First-principles data

TiVCl6 (R-3), transition: Curie
functional: r2SCAN+U fit to orders, Monte Carlo
Curie point from a fit to magnetic orderings: 40 K

K2ReBr2Cl4 (I4/mmm), transition: Néel
functional: r2SCAN linear response, Monte Carlo
T_N (linear response): 24 K

chalcopyrite CuGaS2, element: Cu
functional: harmonic phonons in HSE06 (as a correction to r2SCAN's)
lowest zone-center optical phonon frequency (HSE06, imaginary shown as negative): 80 1/cm
HSE06 highest zone-center phonon frequency without the non-analytical correction: 364 1/cm
minimum phonon frequency over cell-doubling q-points from HSE06 (negative values denote imaginary frequencies): 69 1/cm
HSE06 most negative phonon frequency (0 if no imaginary modes): 0 1/cm
HSE06 maximum phonon frequency ω_max: 394 1/cm
⟨ω_ph⟩ (HSE06): 216 1/cm
expt.: highest zone-centre phonon = 372 cm⁻¹ (chalcopyrite, Raman spectroscopy)

InBN2 (P-4m2)
functional: PBE
cell volume per atom: 10 Å3/atom

orthorhombic Sr3In3N (Cmcm, #63)
functional: r2SCAN+rVV10
net spin moment: 0.0 μB/atom

orthorhombic TiSi (Cmmm, #65), neutral Si-on-Ti antisite defect, supercell of 32 atoms, under silicon-rich conditions
functional: MACE-MPA-0 (machine-learned potential)
ΔE_f: 0.3 eV

galena (PbS), -1.5% (111) biaxial strain
functional: PW91
cell volume per atom: 27 Å3/atom
expt.: unstrained PbS (Fm-3m): volume = 25.86 Å³/atom (120 K, diffraction)

orthorhombic La2NiO3(OH)F (Ama2, #40)
functional: r2SCAN+U
density: 6.40 g/cm3
energy above the lowest-energy combination of other phases: 101 meV/atom